Simulation summary

Experiment gives Cl (Cmce) at ambient pressure a volume of 29.05 Å³/atom (diffraction). HSE06+D3 predicts that Cl (Pbca) (at 8 GPa) has a volume per atom of 20.4 Å³ per atom.
r2SCAN meta-GGA predicts that Ag13(AsO4)3I4 (P21/m) has a volume per atom of 18.4 Å³ per atom.
r2SCAN+D3(BJ) predicts that Cu1 Rb5 Sb2 (R-3m, #166) has a volume per atom of 38.8 Å³ per atom.
Measurements on WC (P-6m2) find a volume of 10.38 Å³/atom (diffraction). r2SCAN+rVV10 predicts that hexagonal tungsten carbide has a volume per atom of 10.4 Å³ per atom.
r2SCAN+SOC predicts that CdSn (Pm-3m) has a volume per atom of 25.2 Å³ per atom.
r2SCAN+rVV10 predicts that Ni2 S2 Te1 (P3, #143) has a volume per atom of 17.8 Å³ per atom.
r2SCAN meta-GGA predicts that YZrPd6 (P4/mmm) has a volume per atom of 16.5 Å³ per atom.
HSE06 hybrid DFT predicts that Be1 Cd3 Te4 (P-43m, #215) has a volume per atom of 31.6 Å³ per atom.
r2SCAN+rVV10 predicts that Be1 Mg1 Te3 Zn1 (P61, #169) has a volume per atom of 27.6 Å³ per atom.
EAM (force field) gives Mo4W5 (C2/m) a volume per atom of 15.9 Å³ per atom.
r2SCAN+rVV10 gives S1 Se1 Te4 Zr3 (P3m1, #156) (+2% biaxial strain in the (0001) plane) a volume per atom of 29.6 Å³ per atom.
r2SCAN meta-GGA predicts that Ti2Ge3Si (Pmma) has a volume per atom of 15.6 Å³ per atom.
r2SCAN meta-GGA gives Bi1 Nb2 O8 Sb1 (Cm, #8) (1 + 1 superlattice) a volume per atom of 13.9 Å³ per atom.
r2SCAN meta-GGA predicts that Ga2 Mg2 O3 (P21/m, #11) has a volume per atom of 12.0 Å³ per atom.
PET-OMat-S (machine-learned potential) predicts that Ba4Ru4AsP3 (I4mm) has a volume per atom of 28.3 Å³ per atom.
GGA-PBEsol predicts that BeMn3Se4 (R3m) (remark: not the ground state) has a volume per atom of 22.3 Å³ per atom.
r2SCAN+rVV10 predicts that Au1 Cs1 Np1 Se3 (Cmcm, #63) has a volume per atom of 29.5 Å³ per atom.
r2SCAN meta-GGA gives CaTi4S8 (C2/m) a volume per atom of 21.5 Å³ per atom.
r2SCAN+rVV10 predicts that Cl8 Cs1 Pa2 (P-1, #2) has a volume per atom of 31.7 Å³ per atom.
r2SCAN meta-GGA predicts that Al1 In1 Mg1 O4 (Imma, #74) has a volume per atom of 11.1 Å³ per atom.
r2SCAN+rVV10 predicts that Cl6 K1 Rb1 Ti1 (P312, #149) has a volume per atom of 32.0 Å³ per atom.
As measured, C3H3F3N4 (P21/c) has a volume of 10.73 Å³/atom (153 K, diffraction). r2SCAN+rVV10 predicts that C3H3F3N4 (P21/c, #14) has a volume per atom of 9.9 Å³ per atom.
PET-OMat-S (machine-learned potential) gives Fe1 Ga2 Te4 (P-42m, #111) (-3.6% uniaxial strain along [001]) (remark: not the ground state) a volume per atom of 30.8 Å³ per atom.
In experiments on Ag2 Si2 Sm1 (I4/mmm), the volume is 18.58 Å³/atom (diffraction). r2SCAN meta-GGA gives Ag2 Si2 Sm1 (I4/mmm, #139) a volume per atom of 18.8 Å³ per atom.